DFT results

Sc4AsSe3 (Cmmm) by DFT (r2SCAN) => elastic constant C44 35.7 GPa, elastic constant C55 84.4 GPa, elastic constant C66 35.7 GPa
monoclinic PbPtP2O8 (C2/m) by DFT (r2SCAN) => CBM effective mass 1.10 m0
MgHg2CdS4 (I-42m) by r2SCAN+rVV10 => lattice vibrational free energy at 50 K 32 meV per atom, lattice vibrational free energy at 100 K 25 meV per atom, lattice vibrational free energy at 200 K 2 meV per atom, lattice vibrational free energy at 298 K -32 meV per atom, lattice vibrational free energy at 600 K -179 meV per atom, lattice vibrational free energy at 1000 K -432 meV per atom
orthorhombic Ga5Zn3Ca2 (Ibam) by DFT (r2SCAN) => volume per atom 18.9 A^3/atom
Mn4Cr3Se8 (R-3m) by DFT (r2SCAN) => average partial charge on manganese by Bader partitioning 1.12 e, average partial charge on chromium by Bader partitioning 1.24 e, average partial charge on selenium by Bader partitioning -1.02 e
orthorhombic tridymite (silicon(IV) oxide) (C222_1), (001) in-plane biaxial strain of -1% by DFT (PBEsol) (remark: without LO-TO splitting) => maximum zone-center phonon frequency (no LO-TO splitting) 1235 1/cm; vs experiment: unstrained SiO2 (P42/mnm): highest zone-centre phonon 966.2 cm⁻¹ (Raman)
tetragonal ordered ZrIn0.8Al0.2 (P4/mmm) by DFT (r2SCAN) => mean ε2 over 800–2500 nm (interband only, no Drude term) 22
P42/nmc HfO2(100) on P63mc AlN(11-20) by r2SCAN+rVV10 => interface separation energy 2.14 J/m^2, shortest nearest-neighbor distance across the interface 1.79 Å, interface dipole Δ -1.62 eV
tetragonal MnNa2Ge2Se6 (I4/mcm) by DFT (r2SCAN) => formation enthalpy -0.75 eV atom⁻¹
hexagonal AgLa3GeSe7 (P6_3) by r2SCAN+rVV10 => formation enthalpy -1.63 eV atom⁻¹
monoclinic Rb6SeI2Br2 (C2/m) by r2SCAN+rVV10 => formation energy relative to the convex hull 59 meV per atom, E_coh per atom 2.86 eV atom⁻¹, ρ_calc 3.11 g/cc, heat of formation with spin-orbit effects included -1.623 eV atom⁻¹
CsNiOs2O8 (P-1) by r2SCAN+U => saturation magnetization 0.056 T, spin polarization at the Fermi level 100 %
amorphous Sb20Se80 by r2SCAN+rVV10 => harmonic specific heat at 100 K 0.215 kJ/(kg K), harmonic specific heat at 150 K 0.247 kJ/(kg K), harmonic specific heat at 200 K 0.262 kJ/(kg K), harmonic specific heat at 250 K 0.270 kJ/(kg K), harmonic specific heat at 300 K 0.274 kJ/(kg K), harmonic specific heat at 400 K 0.279 kJ/(kg K)
rock-salt hafnium(IV) carbide by r2SCAN, harmonic => highest r2SCAN phonon frequency 706 1/cm, lowest r2SCAN vibrational frequency among modes that double the unit cell (negative for an imaginary mode) 131 1/cm, ratio of the upper to the lower edge of the first phononic band gap (r2SCAN, 1 if gapless) 1.72
double perovskite strontium magnesium molybdenum oxide (I4/m), magnesium on the molybdenum site by r2SCAN with HSE06 band edges => trap level Et − Ev (3−/4−) 2.14 eV, trap depth Ec − Et (3−/4−) 1.40 eV
orthorhombic CdAs (Pbca), temperature: 300 by r2SCAN+rVV10 => largest eigenvalue of κ_lat (r2SCAN, phonon BTE, T = 300 K) 1.78 W/m·K, average LTC at 300 K excluding isotope scattering, from r2SCAN Boltzmann transport calculations 1.54 W/m·K, four-phonon (4ph) share of scattering among the phonons responsible for heat transport at 300 K from the Peierls–Boltzmann equation in r2SCAN 14.9 %, phonon mean free path at which the normalized cumulative κL reaches 0.5 (BTE with r2SCAN, T = 300 K) 63.7 nm, r2SCAN phonon thermal conductivity in the a direction at 300 K from Boltzmann transport theory 1.31 W/m·K, b-axis lattice thermal conductivity at 300 K from the Boltzmann transport equation with r2SCAN 1.50 W/m·K
tetragonal AlGaAg2Te4 (I-4) by r2SCAN+rVV10 => per-axis rms displacement of Ag atoms from equilibrium at 0 K 0.053 Å, per-axis rms displacement of Ga atoms from equilibrium at 0 K 0.047 Å, per-axis rms displacement of Al atoms from equilibrium at 0 K 0.055 Å, per-axis rms displacement of Te atoms from equilibrium at 0 K 0.042 Å
orthorhombic Zn2PdZr (Pmmn) by DFT (r2SCAN) => number of electrons in occupied 4d states per Zr atom 3.7, Zr 4d-band center vs. EF (occupied states) -2.54 eV, number of electrons in occupied 4d states per Pd atom 9.3, Pd 4d-band center vs. EF (occupied states) -3.72 eV, number of electrons in occupied 3d states per Zn atom 9.9, Zn 3d-band center vs. EF (occupied states) -7.81 eV
MgPd2CuGa2 (P-3m1) by DFT (r2SCAN) => ωp 7.85 eV, rms band velocity at the Fermi level 11.0 ×10⁵ m/s, ρ0 × λ 8.93 ×10⁻¹⁶ Ω m², lowest free-carrier plasma energy 7.64 eV, largest principal value of ωp 7.96 eV, ρλ product along the best axis 8.63 ×10⁻¹⁶ Ω m²
cubic ordered In0.75Al0.25Sb (P-43m) by hybrid DFT (HSE06) => calculated direct gap Eg^dir 0.78 eV, calculated band gap with SOC 0.53 eV, ρ_calc 5.32 g/cc, energy relative to the most stable decomposition products 9 meV per atom
orthorhombic CdSbS2Cl (Pnma) by DFT (r2SCAN) => elastic constant C11 48.8 GPa, elastic constant C12 31.9 GPa, elastic constant C13 23.8 GPa, elastic constant C22 85.4 GPa, elastic constant C23 24.0 GPa, elastic constant C33 45.5 GPa
Sr2PtSi3 (P6/mmm) by DFT (r2SCAN) => interband imaginary permittivity ε″ at 3 eV 12, interband imaginary permittivity ε″ at 5 eV 5.3
FeAl2B2 (P4/mbm) by DFT (r2SCAN) => θCW 81 K
cubic PaGe3 (Pm-3m) by DFT (r2SCAN) => volume per atom 19.2 A^3/atom